GaRuCrHf [F-43m] by DFT-r2SCAN => energy above the convex hull 41 meV/atom, cohesive energy 5.23 eV atom⁻¹, DOS at the Fermi level 0.02 per eV per atom, unenhanced Sommerfeld coefficient γ 0.20 mJ/(mol K²), density 10.85 g/cm^3, energy of formation including the spin-orbit interaction -0.485 eV atom⁻¹
VZrTe4 [P2/m], freestanding sheet, 2 layers by PBEsol+DMFT => linear specific heat coefficient γ 38.322 mJ/(mol K²)
Al9Co3Nd2 [Cmcm] by PBEsol, harmonic, at constant volume => constant-volume heat capacity at 298 K (PBEsol, harmonic approximation) 312 J/(mol K)
CoRuSc2 [P4/mmm] by DFT-PBEsol => entropy at 298.15 K 119.92 J/(mol K)
Sr6CaSnB6O18 [R-3] by DFT-r2SCAN => Cv(50 K) 99 J/(mol K), Cv(100 K) 262 J/(mol K), Cv(200 K) 442 J/(mol K), Cv(298 K) 544 J/(mol K), Cv(600 K) 691 J/(mol K), Cv(1000 K) 752 J/(mol K)
Ti4C2BiS [P-6m2] by DFT-r2SCAN => energy above the convex hull 35 meV/atom, cohesive energy 5.91 eV atom⁻¹, DOS at the Fermi level 0.45 per eV per atom, unenhanced Sommerfeld coefficient γ 8.56 mJ/(mol K²), density 6.69 g/cm^3, energy of formation including the spin-orbit interaction -1.005 eV atom⁻¹
HfMnRh2 [P4/mmm] by DFT-r2SCAN => energy above the convex hull 33 meV/atom, cohesive energy 5.91 eV atom⁻¹, DOS at the Fermi level 0.20 per eV per atom, unenhanced Sommerfeld coefficient γ 1.92 mJ/(mol K²), density 11.57 g/cm^3, energy of formation including the spin-orbit interaction -0.797 eV atom⁻¹
GaCu2Te2S [Cc] by DFT-r2SCAN => energy above the convex hull 33 meV/atom, cohesive energy 3.37 eV atom⁻¹, DOS at the Fermi level 0.43 per eV per atom, unenhanced Sommerfeld coefficient γ 6.12 mJ/(mol K²), density 5.73 g/cm^3, energy of formation including the spin-orbit interaction -0.348 eV atom⁻¹
Ga3AuY4 [Pmm2] by DFT-r2SCAN => energy above the convex hull 33 meV/atom, cohesive energy 4.33 eV atom⁻¹, DOS at the Fermi level 0.58 per eV per atom, unenhanced Sommerfeld coefficient γ 10.88 mJ/(mol K²), density 6.59 g/cm^3, energy of formation including the spin-orbit interaction -0.792 eV atom⁻¹
NiSn with Co on 2 of 10 Ni sites by DFT-r2SCAN => ΔV/V on formation from the elements -10.5 %, formation energy relative to the pure elements -0.207 eV/atom, E_hull (compound itself excluded from the hull) 0.019 eV/atom
β-brass (CuZn) [Pm-3m] by first-order quasi-harmonic phonons in HSE06 (with r²SCAN's k-mesh correction) => coefficient of linear thermal expansion αL at 300 K, averaged over directions (HSE06 hybrid functional) 21.1 ppm/°C, average Grüneisen parameter at 300 K (HSE06) 2.21, isochoric temperature derivative of pressure at 300 K from the HSE06 hybrid functional 6.76 MPa/K, HSE06 bulk modulus (Reuss average) at 300 K 100.5 GPa, HSE06 isobaric heat capacity at 300 K 50.2 J/(mol K), HSE06 volume at 300 K including vibrational effects 13.27 Å³/atom [expt.: bulk modulus = 116.2 GPa (298 K, adiabatic), heat capacity = 49.2 J/(mol K) (298 K), volume = 12.77 Å³/atom (diffraction)]
Ti5Ge3 [P6_3/mcm] by PBEsol+DMFT at 600 K with a fixed double counting => magnetic-ion contribution to the states at the poorer edge of the DMFT gap (0 if there is no gap or a wide band sets it) 0.00 %, electronic heat capacity coefficient by DMFT 16.16 mJ/(mol K²)
Rh8Ni [I4/mmm] by DFT-r2SCAN => energy above the convex hull 32 meV/atom, cohesive energy 5.32 eV atom⁻¹, DOS at the Fermi level 1.36 per eV per atom, unenhanced Sommerfeld coefficient γ 28.80 mJ/(mol K²), density 12.13 g/cm^3
AlHfAu2 [P6_3/mmc] by DFT-r2SCAN => energy above the convex hull 54 meV/atom, cohesive energy 4.72 eV atom⁻¹, DOS at the Fermi level 0.44 per eV per atom, unenhanced Sommerfeld coefficient γ 4.12 mJ/(mol K²), density 13.67 g/cm^3, energy of formation including the spin-orbit interaction -0.560 eV atom⁻¹
magnesium ferrite (MgFe2O4) [Cmcm] by a learned potential, harmonic, at constant volume, without any electrons' part, on a structure that the potential relaxed and DFT didn't => MLIP harmonic CV(298 K) 133.7 J/(mol K) [expt.: MgFe2O4 (Fd-3m): heat capacity = 34.35 cal/(mol K) (298 K)]
chalcopyrite copper aluminum selenide (CuAlSe2) by PET-OMAD-S (machine-learned potential) => linear CTE α_avg (300 K) 6.870 ppm/°C, thermodynamic Grüneisen parameter γth at 300 K 0.806, heat capacity Cp at 300 K 92.48 J/(mol K), entropy at 298.15 K 136.96 J/(mol K)
pure Pt3Sb2 by DFT-r2SCAN => ΔV/V on formation from the elements -11.5 %, formation energy relative to the pure elements -183.0 kJ/mol, E_hull (compound itself excluded from the hull) -17.5 kJ/mol
ZrBaAs2 [R-3m] by r²SCAN+rVV10 => energy above the convex hull 0.0 meV/atom, cohesive energy 4.93 eV atom⁻¹, DOS at the Fermi level 0.13 per eV per atom, unenhanced Sommerfeld coefficient γ 1.24 mJ/(mol K²), density 5.89 g/cm^3
SrGa2Br6 [P42/m] by a learned potential, harmonic, at constant volume, without any electrons' part, on a structure that the potential relaxed and DFT didn't => MLIP harmonic CV(298 K) 216.0 J/(mol K)
GaPd6Sc2 [R-3m] by DFT-r2SCAN => energy above the convex hull 134 meV/atom, cohesive energy 4.67 eV atom⁻¹, DOS at the Fermi level 0.31 per eV per atom, unenhanced Sommerfeld coefficient γ 6.66 mJ/(mol K²), density 8.76 g/cm^3
W3VSe8 [P-6m2], -0.8% biaxial strain in the (10-10) plane by PBEsol+DMFT => linear specific heat coefficient γ 14.22 mJ/(mol K²)
Pd4CaSr2Sb3 [P-4m2] by DFT-r2SCAN => energy above the convex hull 47 meV/atom, cohesive energy 3.87 eV atom⁻¹, DOS at the Fermi level 0.46 per eV per atom, unenhanced Sommerfeld coefficient γ 10.8 mJ/(mol K²), density 6.98 g/cm^3, energy of formation including the spin-orbit interaction -0.896 eV atom⁻¹
TiNi4Pt7 [P-1] by DFT-r2SCAN => energy above the convex hull 89 meV/atom, cohesive energy 5.56 eV atom⁻¹, DOS at the Fermi level 0.88 per eV per atom, unenhanced Sommerfeld coefficient γ 25.0 mJ/(mol K²), density 16.42 g/cm^3, energy of formation including the spin-orbit interaction -0.295 eV atom⁻¹
3C-carborundum (SiC) by DFT-r2SCAN => linear CTE α_avg (300 K) 2.325 ppm/°C, thermodynamic Grüneisen parameter γth at 300 K 0.742, heat capacity Cp at 300 K 26.64 J/(mol K), entropy at 298.15 K 16.184 J/(mol K) [expt.: linear thermal expansion coefficient = 4.8 10⁻⁶/K (beta, ceramic, 298 to 1273 K, sintered with B and C, near full density), heat capacity = 27.6 J/(mol K) (β, 298 K, whisker), standard entropy = 16.61 J/(mol K) (β, cubic, 298 K); SiC (phase not stated): Grüneisen parameter = 0.76 (300 K)]